Computed values

- PbI2 (Pnma): r2SCAN electronic permittivity 6.31; vs measured: PbI2 (2H, P-3m1): electronic permittivity 5.9 (along c)
- NbTaVC₃ (I4mm): PBE volume 10.6 Å³ per atom
- BeRe₆B₂ (Pbcn): r2SCAN theoretical band gap 0.00 eV
- YGaO₃ (R3̄c): HSE06@PBE theoretical band gap 5.32 eV
- LuTi2Se4 (C2/m), j: 0.5, double counting: fixed, kelvin: 600: PBEsol+DMFT at 600 K with J = 0.5 eV and a fixed double counting, paramagnetic paramagnet's gap by DMFT 0.0 eV, mass enhancement by DMFT 1.8, electronic heat capacity coefficient γ by DMFT, per formula unit 32.5 mJ/(mol K²), paramagnet's largest lasting local moment along one axis by DMFT 0.7 μB, largest instantaneous local moment along one axis by DMFT 1.66 μB
- Bi₃Se₄ (R3̄m), two-dimensional (2D) nanosheet, 1 layer: LDA cleavage energy 0.25 J/m²
- Nb₂BAs (P6₃/mmc): r2SCAN volume 14.9 Å³ per atom
- alpha-alane (AlH₃), at 1.5 GPa: revPBE theoretical smallest direct gap 3.015 eV; vs measured: AlH3 (R-3c) at ambient pressure: optical gap 3.72 eV (powder, UV-vis diffuse reflectance absorption edge)